At the Meep, on r2SCAN level, AsHo₄S₃ [Pm-3m] shows an extinction ratio of the wire grid at 365 nm of 8.4 dB and a transmittance of the wire-grid polariser at a wavelength of 365 nm of 74 %.
According to r2SCAN+rVV10, C22H24O2 [P-1] has a V/N of 8.5 Å^3/atom. In experiments on it, the volume is 9.09 Å³/atom (200 K, diffraction).
According to DFT-r2SCAN, Sr6ScGa(BO3)6 [R-3] has an E_form of -3.04 eV atom⁻¹.
At the r2SCAN+rVV10 with HSE06 band edges level, cubic C (100) with an α-Co₂Si (100) overlayer (remark: this method failed a lab check: a barrier's change between two metals on one substrate) shows an n-type barrier height of 4.40 eV and a p-type barrier height of 0.904 eV.
At the DFT-PBEsol level, a neutral La vacancy (site 2 of 2) in La5AlSe8 [I-4] (28-atom cell, from the pure elements) (remark: doubtful) shows an E_form of 3.41 eV.
At the DFT-r2SCAN level, Ba₂GePb [C2] shows a lattice parameter along the a axis of 5.254 Å, a lattice constant b of 12.37 Å, a lattice constant c of 4.628 Å, a ρ of 6.121 g/cm^3, a mean nearest-neighbour distance of 3.248 Å and a mean bond length at the Pb site for 2-fold coordination of 2.915 Å.
At the r2SCAN+U level, CuMoO₃ [C2/c] shows a magnetic moment of 0.20 μ_B/atom.
At the r2SCAN+rVV10 level, ruthenium tetracarbonyl [Ibam] (remark: elastically unstable) shows a ρ of 2.61 g/cm^3.
According to PET-OMat-S (machine-learned potential), Ca2IrNi3P4 [P-4m2] has an E_form of -0.81 eV atom⁻¹.
At the DFT-r2SCAN level, Ag₃Ba₂In₄Mg [P-4m2] shows an optical reflectivity R at 450 nm of 48 %, an optical reflectivity R at 550 nm of 58 %, an optical reflectivity R at 633 nm of 68 % and an optical reflectivity R at 650 nm of 69 %.
According to DFT-HSE06, Gd₂Pt₅Si₂ [P4/mmm] has a bulk modulus B0 of 161 GPa.
At the DFT-r2SCAN level, Ni₄Sc [C2/m] shows a magnetic moment of 0.23 μ_B/atom.